Computed values

compound  space group  system  functional  result  experiment
(120)-oriented Ca2Cd5 surface  Ibam  -  r²SCAN  E_surf 0.63 J/m²  -
Ge4As3P  I4mm  -  SevenNet-0 (machine-learned potential)  cell volume per atom 20.8 Å^3/atom  -
tetragonal lanthanum fluoroselenide  -  -  SevenNet-l3i5 (machine-learned potential)  G_Hill 33.53 GPa; Young's modulus (Voigt–Reuss–Hill average) 89.06 GPa; stiffness matrix element C11 133.8 GPa; stiffness matrix element C12 71.63 GPa; stiffness matrix element C13 65.41 GPa; stiffness matrix element C33 109.8 GPa  -
(11-20)-oriented Hf4BiAsP2 surface  P-6m2  5.6 Å thick layer  r²SCAN  theoretical band gap 0.00 eV  -
MgZnSe2  R3m  +2.4% biaxial strain in the (10-10) plane  TASK  directional harmonic mean hole mass ⟨1/m_h*⟩⁻¹ 0.517 mₑ  -
RbK6NaO  P1  -  r²SCAN  D(E_F) 0.54 per eV per atom  -
lithium beryllium silicate  I-4  -  r²SCAN  crystal density 2.71 g/cc; signed distance to the hull of all other phases (positive above) 18 meV per atom; energy of cohesion 5.67 eV atom⁻¹  Li2BeSiO4 (liberite, Pc): density 2.69 g/cm³
2H-copper aluminum dioxide  -  under biaxial strain of +2% in the (11-20) plane  r²SCAN  cell volume per atom 10.2 Å^3/atom  unstrained CuAlO2 (P63/mmc): volume 9.99 Å³/atom (diffraction)